With r2SCAN, we obtain for TiFe3 (Fm-3m) a net magnetic moment μ of 1.35 μB per atom. Calculations on tetragonal Cs4TeCl2 (P4/mmm, no. 123) with r²SCAN+rVV10 yield a mass per unit volume of 3.94 g/cm3, an energy above the convex hull of competing phases of 46 meV per atom and a cohesive energy per atom of 3.01 eV atom⁻¹. Calculations on zinc-blende ZnS (F-43m) with PBEsol yield an elastic stiffness c44 of 48.40 GPa, a Poisson's ratio (Hill) of 0.311, a longitudinal acoustic velocity (polycrystalline average) of 5.463 km s⁻¹, a shear sound speed (polycrystalline) of 2.860 km s⁻¹ and an elastic-constant Debye temperature TD of 356.0 K. In experiments on it, the C44 is 45.58 GPa (zincblende), the Poisson's ratio is 0.31 (cubic, polycrystal, 293 K), the longitudinal speed of sound is 5.398 km/s (295 K, Voigt-Reuss-Hill average of measured elastic constants), the transverse speed of sound is 2.776 km/s (295 K, Voigt-Reuss-Hill average of measured elastic constants) and the Debye temperature is 330 K (cubic). With CHGNet 0.3.0 (machine-learned potential), we obtain for nickeline (NiAs) a minimum optical phonon frequency ω_min at the Γ point (imaginary modes negative) of 47.96 cm⁻¹. Calculations on PuMoH9 (P-6m2) with r2SCAN yield a net magnetic moment μ of 0.00 μB per atom. Calculations on tetragonal Y2O2BrCl (P4mm, no. 99) with HSE06+D3 yield a volume of 17.4 Å³/atom. With r2SCAN, we obtain for tetragonal HfSiAs (P4/nmm, no. 129) an electrical resistivity of a square nanowire 8 nm wide at room temperature (r2SCAN) of 29.3 μΩ·cm. Calculations on trigonal beryllium mercury zinc telluride (BeHgZnTe3) (P3m1, no. 156) with PBE yield an elastic-constant Debye temperature TD of 195.7 K. Calculations on tetragonal lanthanum lead telluride (LaPbTe2) (P4/mmm, no. 123) with rev-vdW-DF2 yield a density of states within about 0.4 eV of the Fermi energy of 0.554 states/eV per atom and an excess enthalpy over a mechanical mixture of Fm-3m LaTe and Fm-3m PbTe of 45.01 meV per atom. With r²SCAN+rVV10, we obtain for phenacite (Be2SiO4) a volume of 8.8 Å³/atom. Measurements on it find a volume of 8.82 Å³/atom (diffraction). With r2SCAN, we obtain for orthorhombic Mg2InO5B (Pbam, no. 55) a largest principal effective mass of holes of 5.20 m_e, an energy separation between the highest and second-highest valence bands at the VBM k-point of 0.12 eV, a smallest vertical gap to the next band up among states near the conduction band edge of 1.00 eV, a minimum splitting between the top two valence bands near the VBM of 0.00 eV, an absolute CBM offset between spin channels of 0.00 eV and a splitting between the spin-up and spin-down valence band maxima of 0.00 eV. Calculations on tetragonal potassium molybdenum fluoride (KMoF4) (P4/mmm, no. 123) with r²SCAN+U yield a maximum local magnetic moment of 1.71 Bohr magnetons, a saturation magnetization of 0.00 T and an energy change from FM to the most stable non-FM ordering of -63 meV per magnetic atom.